DFT results

Tl in contact with In2AsP (110) by r2SCAN with HSE06 band edges (remark: this method failed a lab check: a barrier's change between two contacts on one III–V crystal; this method failed a lab check: a barrier's change between two nitrides or other such compounds on Si or Ge) → φ_Bn 0.05 eV, φ_Bp 0.70 eV
orthorhombic Ca2 Rh5 Sn4 in Fmmm by r2SCAN → EFG tensor eigenvalue V_zz for Ca 1.66 ×10²¹ V/m², Ca-site field-gradient asymmetry parameter 0.44, magnitude of the Ca quadrupole coupling constant 1.64 MHz, highest Ca NQR frequency 0.345 MHz, EFG tensor eigenvalue V_zz for Sn -19.4 ×10²¹ V/m², Sn-site field-gradient asymmetry parameter 0.63
monoclinic At3 Ca5 P3 Sr1 in Cm, at p = 6 GPa by r2SCAN → frequency of the lowest Γ-point optical mode (negative values denote imaginary frequencies) 64.23 cm-1, orientationally averaged electronic relative permittivity ε_r,∞ 6.167, n_avg (long-wavelength limit, mean over directions) 2.483
orthorhombic Ir1 Ni1 Y2 in Amm2 by r2SCAN → intensity reflection coefficient at 450 nm 57 %, intensity reflection coefficient at 550 nm 58 %, intensity reflection coefficient at 633 nm 59 %, intensity reflection coefficient at 650 nm 59 %
Ca2Ni3PdP4 in P-4m2 by r2SCAN → Ca 3d partial density of states at the Fermi level per eV per Ca atom 0.22, Ni 3d partial density of states at the Fermi level per eV per Ni atom 0.70, Pd 4d partial density of states at the Fermi level per eV per Pd atom 0.45, P 3p partial density of states at the Fermi level per eV per P atom 0.39
monoclinic Ba1 Cd1 F8 Sn2 in P2/m by r2SCAN+rVV10 shifted to the HSE06 gap → RI at 589 nm (along a) 1.72, n (E ∥ b, λ = 589 nm) 1.75, index of refraction along c at a wavelength of 589 nm 1.96
MgY2Ag in P4/mmm, (110) surface, 7.8 Å film by r2SCAN+SOC → workfunction 3.52 eV
Al2Se3 in Cc, +1% biaxial strain in the (001) plane by HSE06 → average volume per atom 25.9 Å^3/atom [experimental value: unstrained Al2Se3 (Cc): volume 24.63 Å³/atom (diffraction)]
tetragonal Ga2 Nb1 V2 in P4/mbm, -1.6% strain applied along the [110] axis by HSE12+SOC → calculated energy gap 0.00 eV
orthorhombic yttrium oxide fluoride in Pnma, Vac_F defect, in the growth environment that most promotes this defect by r2SCAN with HSE06 band edges (remark: further charges may be stable) → E_form at the VBM (q = +1) -3.82 eV, E_form at the VBM (q = -1) 5.82 eV
orthorhombic O1 Rb4 Se1 in Fddd by HSE06 → calculated E_g^dir 2.40 eV, calculated band gap including spin-orbit coupling 2.40 eV
monolayer MoSe2 contacted by Os (0001) by r2SCAN+rVV10 with HSE06 band edges (remark: this method failed a lab check: a barrier's change between two contacts, against spectra) → φ_Bn 0.84 eV, φ_Bp 0.965 eV
rhombohedral Au2 In2 Pd1 in R-3m by r2SCAN → bare plasma frequency ω_pl 8.06 eV, √⟨v_F²⟩ 13.4 ×10⁵ m/s, figure of merit ρ_0λ 10.3 ×10⁻¹⁶ Ω m², lowest Drude plasma frequency 7.14 eV, largest principal plasma frequency 8.48 eV, electrical resistivity times electron mean free path (ρ·λ) for transport along the best axis 9.35 ×10⁻¹⁶ Ω m²
SrIrCuAl5 in Imm2 by r2SCAN → ε_2^inter(3 eV) 12, ε_2^inter(5 eV) 6.5
monoclinic C3 Mo2 Sc1 Zr1 in Cm by r2SCAN → shear modulus μ 108 GPa, elastic modulus (E) 275 GPa, Poisson ratio 0.27, D_calc 6.59 g/cm^3, bulk modulus 194 GPa, universal anisotropy factor A_U 0.26
orthorhombic Cu3 Ga1 Sr4 in Pmm2 by r2SCAN → Sr 4d partial density of states at the Fermi level per eV per Sr atom 0.72, Cu 3d partial density of states at the Fermi level per eV per Cu atom 0.075, Ga 4s partial density of states at the Fermi level per eV per Ga atom 0.023, Ga 4p partial density of states at the Fermi level per eV per Ga atom 1.12
MnNi7 in Fm-3m by PBEsol+DMFT at 600 K with a fixed double counting → DMFT magnetic-ion character of the band-edge states (lesser of the two edge values, 0 if there is no gap or a broad band defines it) 0.00 %
monoclinic N6 Np1 U2 in C2/m by r2SCAN → NN Np–N separation 2.11 angstrom, NN U–N separation 2.19 angstrom
SiAsS in P-1, +1.2% uniaxial strain along [100] by rev-vdW-DF2 (remark: doubtful: it relaxed to a cell whose proportions differ from the given one's by over 8%) → frequency of the lowest Γ-point optical mode (negative values denote imaginary frequencies) 106.8 cm-1
tetragonal As2 Ba2 Mn1 O2 Zn2 in I4/mmm, biaxially strained by -1% in the (001) plane by HSE06 → density of states N(E) averaged over approximately E_F ± 0.2 eV 0.032 states/eV per atom, spin polarization near E_F 52.52 %, maximum local spin moment 4.282 μ_B, total energy per atom referenced to zero strain 2.127 meV atom⁻¹, mean biaxial stress (tension positive) -1.770 GPa
monoclinic Ca3 Ge6 Sr1 in Pm by HISS → density of states N(E) averaged over approximately E_F ± 0.2 eV 0.091 states/eV per atom
orthorhombic indium titanate in Pnma by r2SCAN → electronic contribution to the dielectric constant from r2SCAN 4.97
orthorhombic Sc3 Sn1 Zn2 in Cmmm by r2SCAN → ε_2^inter(0.5 eV) 21, ε_2^inter(0.75 eV) 23, ε_2^inter(1 eV) 23, ε_2^inter(1.25 eV) 32, ε_2^inter(1.5 eV) 30, ε_2^inter(2 eV) 21
rhombohedral C4 Mg3 O12 Pb1 in R32 by r2SCAN → average volume of lead atoms by Bader partitioning 19.4 Å^3, average volume of magnesium atoms by Bader partitioning 4.8 Å^3, average volume of carbon atoms by Bader partitioning 2.9 Å^3, average volume of oxygen atoms by Bader partitioning 13.8 Å^3